DFT results

Tl2MgSe4 (I-4, #82) by r²SCAN+rVV10 -> density 6.15 g/cm^3, signed distance to the hull of all other phases (positive above) 78 meV atom⁻¹, atomisation energy per atom 3.04 eV atom⁻¹
CsHg2Zn2Sb3 (P63/mmc, #194) by r²SCAN+rVV10 -> density 6.91 g/cm^3, atomisation energy per atom 1.88 eV atom⁻¹, density of states at the Fermi level 0.166 per eV per atom
Cs6PdAu4H18 (P4/nmm, #129) by r²SCAN+rVV10 -> theoretical Eg (direct) 3.03 eV
diamond-cubic germanium (Fd-3m, #227), at 1 GPa by PBEsol on HSE06 bands with spin–orbit coupling -> directionally averaged electron mobility at room temperature 3250 cm2/V·s, hole mobility μh at room temperature (averaged over directions) 1904 cm2/V·s [expt.: Ge (Fd-3m) at ambient pressure: electron mobility = 3900 cm²/(V s) (295 K), hole mobility = 1900 cm²/(V s) (bulk)]
ThO(CN2) (P21/m) by DFT-r2SCAN -> theoretical Eg (direct) 3.58 eV
LiSnN (P63mc) by optB86b-vdW -> mean atomic volume 15.1 Å³/atom
YCuSeS (P21/c, #14) by r²SCAN+D4 -> density 5.63 g/cm^3, signed distance to the hull of all other phases (positive above) -12 meV atom⁻¹
ScInN2 (R-3m, #166) by optB86b-vdW -> mean atomic volume 12.1 Å³/atom
HfPd (Pnma) by DFT-r2SCAN -> net spin moment 0.00 μB per atom
BaSnS2 (P21/m, #11) by vdW-DF-cx -> formation energy -1.33 eV atom⁻¹
TiMn6Ga2Ge4 (P6/mmm, #191) by DFT-r2SCAN -> density 7.34 g/cm^3, atomisation energy per atom 3.68 eV atom⁻¹, density of states at the Fermi level 0.372 per eV per atom
W3SSe5, nanosheet by DFT-PBEsol (remark: doubtful) -> E_vac − E_VBM 5.13 eV
ScAl3C2O2 (R-3m, #166) by DFT-r2SCAN -> ε(0) 19.1
KNiPO4·H2O (Pmn21, #31) by r²SCAN+U -> net spin moment 0.00 μB per atom
MoO2Cl2 (Fmm2) by r²SCAN+rVV10 -> density 3.17 g/cm^3, signed distance to the hull of all other phases (positive above) -36 meV atom⁻¹, atomisation energy per atom 4.52 eV atom⁻¹ [expt.: MoO2Cl2 (phase not stated): density = 3.31 g/cm³ (290 K)]
Pt3SeSBr2 (Imm2, #44) by DFT-r2SCAN -> net spin moment 0.00 μB per atom
La3Sn (Pm-3m, #221) by r²SCAN+rVV10 -> highest magnetic moment on any atom 0.13 μ_B, magnetization 0.06 T, Fermi-level spin polarization magnitude 8 %, energy by which FM order is favored over the best competing order 1 meV per magnetic atom
scandium monotelluride (Fm-3m, #225) by DFT-r2SCAN -> mean atomic volume 25.5 Å³/atom [expt.: ScTe (P63/mmc): volume = 24.71 Å³/atom (293 K, diffraction)]
Zr5SiN8 (F-43m, #216) by DFT-PBEsol -> harmonic mean of the directional hole effective masses 0.725 m₀, modulus of rigidity (Hill average) 88.22 GPa, Young's modulus (Voigt–Reuss–Hill average) 233.8 GPa, single-crystal elastic constant C11 350.9 GPa, single-crystal elastic constant C12 158.9 GPa
TiHfC2 (P4/mmm, #123) by PET-OMat-S (machine-learned potential) -> B0 233 GPa
Cs2Nb3TcO12 (R3m) by DFT-r2SCAN (remark: without LO-TO splitting) -> ω_max(Γ) 925 cm⁻¹
ZrVGe (I4/mmm, #139), (001) surface by RPBE -> DFT-RPBE adsorption energy E_ads of H -0.35 eV
TaNbB2 (P-6m2, #187) by DFT-PBEsol -> frequency of the lowest Γ-point optical mode (negative values denote imaginary frequencies) 182.1 cm⁻¹
Cs3LiSn4 (P-4m2, #115) by DFT-HSE06 -> theoretical Eg (direct) 0.97 eV
spinel cadmium aluminate by DFT-r2SCAN -> formation energy -2.69 eV atom⁻¹ [expt.: formation enthalpy = -1917 kJ/mol (298 K, Kubaschewski's thermochemical tables)]
AlBPSb (P3m1, #156) by PET-MAD-S 1.6 (machine-learned potential) -> frequency of the lowest Γ-point optical mode (negative values denote imaginary frequencies) 99.34 cm⁻¹
SrFeSi (P4/nmm) by DFT-r2SCAN -> density 3.94 g/cm^3, signed distance to the hull of all other phases (positive above) 114 meV atom⁻¹, atomisation energy per atom 3.97 eV atom⁻¹, density of states at the Fermi level 0.48 per eV per atom
Nb2CN (P63/mmc) by DFT-r2SCAN -> density 7.85 g/cm^3, atomisation energy per atom 7.24 eV atom⁻¹, density of states at the Fermi level 0.297 per eV per atom
SrHgSi (P63/mmc) by DFT-PBEsol -> ρ(300 K) 78.7 uOhm cm
RaZnTe2 (Cmc21) by DFT-r2SCAN -> density 6.24 g/cm^3, signed distance to the hull of all other phases (positive above) 63 meV atom⁻¹, atomisation energy per atom 3.09 eV atom⁻¹
Sc3B2H4 (R-3m) by DFT-PBE -> density 3.20 g/cm^3, signed distance to the hull of all other phases (positive above) 44 meV atom⁻¹, atomisation energy per atom 4.46 eV atom⁻¹, density of states at the Fermi level 0.26 per eV per atom
Pd2SnTe6 (P-3m1) by DFT-r2SCAN -> solar absorptivity of a planar surface 30 %, plasmonic FOM (−Re ε/Im ε) at 532 nm 1.02, reflectivity at 532 nm 72 %, daylight transmittance at a film thickness of 10 nm 24 %